First-principles data

Q: What does r2SCAN+rVV10 with HSE06 band edges give for NdN(100) (Fm-3m) covered by TiN(100) (Fm-3m) (remark: this method failed a lab check: a barrier's change between two metals on one substrate; 4f levels left out)?
A: The electron barrier height is -0.451 eV and the hole barrier height is 0.946 eV.

Task: estimate the r2SCAN+rVV10 result for K2NaSb in P63/mmc.
Answer: modulus of the sodium nuclear quadrupole coupling e²Qq/h 4.47 MHz, highest nuclear quadrupole resonance frequency of sodium 2.24 MHz, Vzz(Sb) 0.70 ×10²¹ V/m², quadrupole asymmetry parameter for antimony 0.00, modulus of the antimony nuclear quadrupole coupling e²Qq/h 9.20 MHz and highest nuclear quadrupole resonance frequency of antimony 2.76 MHz

Task: estimate the r2SCAN with HSE06 band edges result for a Na interstitial (Na_i) in Na3AsS3 in P213 (remark: further charges may be stable).
Answer: ZPL position for hole capture by a center of charge 0 2.18 eV, structural relaxation energy after a defect of charge 0 captures a hole 1.57 eV, average phonon energy for hole capture in charge state 0 13 meV, lower bound to the Huang-Rhys S factor for hole capture at a centre in charge state 0 125.2 and crossing-point barrier for nonradiative multiphonon hole capture by the center in charge state 0 0.06 eV

Q: What does r2SCAN give for NbPd12Sn3 in P4/mmm?
A: The CIE 1976 lightness is 85, the a* is -1, the b* is 5 and the chroma C* is 5.

Q: What does r2SCAN with HSE06 band edges give for Sb substituting for Sn (Sb_Sn) in BaCu2SnS4 in P3121?
A: The ZPL position for hole capture by a center of charge 0 is 0.88 eV, the structural relaxation energy after a defect of charge 0 captures a hole is 0.24 eV, the average phonon energy for hole capture in charge state 0 is 27 meV, the lower bound to the Huang-Rhys S factor for hole capture at a centre in charge state 0 is 8.7, the crossing-point barrier for nonradiative multiphonon hole capture by the center in charge state 0 is 0.45 eV and the emission peak energy for radiative hole capture in charge state 0 is 0.65 eV.

Task: estimate the LDA result for AsSeCl in P63mc.
Answer: compression modulus 35 GPa

Q: What does r2SCAN give for La2IrZn3Ge4 in P-4m2?
A: The nearest-neighbour bond length d(Zn–Ge) is 2.48 Å, the nearest-neighbour bond length d(Ir–Ge) is 2.53 Å and the nearest-neighbour bond length d(La–Ge) is 3.31 Å.

Task: estimate the r2SCAN+U result for RbSrCeCl6 in P-31c.
Answer: calculated bandgap 2.17 eV

Task: estimate the r2SCAN result for GeSi3(100) surface in P-4m2 (top layer GeSi, then 2 Si, from the bulk band edges).
Answer: surface electron affinity χ 4.60 eV

Task: estimate the r2SCAN result for SrHOCl in P3m1.
Answer: V/N 18.4 Å³/atom

Task: estimate the r2SCAN+rVV10 result for Ag3Hg2Cl8 in C2/m.
Answer: DOS at EF with SOC 0.60 per eV per atom

Task: estimate the r2SCAN with spin–orbit coupling result for Y3CuGeSe7 in P63.
Answer: Seebeck coefficient along a at zero doping and T = 900 K -138 μV/K and undoped thermopower at 900 K with ∇T along c -817 μV/K

Q: What does PBEsol give for L21 NbNi2Sn?
A: The single-crystal elastic constant C44 is 82.33 GPa, the Voigt-Reuss-Hill Poisson ratio ν_VRH is 0.397, the longitudinal wave velocity of the polycrystalline aggregate is 5.108 km/s, the transverse sound velocity vt of the polycrystalline aggregate is 2.113 km/s and the Debye temperature (elastic) is 293.2 K.
In the lab, it shows a Debye temperature of 206 K (calorimetric, low-temperature specific heat).

Task: estimate the r2SCAN result for V3Au in Cmmm.
Answer: net magnetization 0.00 Bohr magnetons per atom

Task: estimate the r2SCAN result for LaY2H6 in I4/mmm.
Answer: E_f -0.77 eV per atom

Task: estimate the r2SCAN result for Ir3Ga2Al in P4/mmm.
Answer: elastic constant C11 347 GPa, elastic constant C12 199 GPa, elastic constant C13 202 GPa, elastic constant C33 335 GPa, elastic constant C44 90.1 GPa and elastic constant C66 98.8 GPa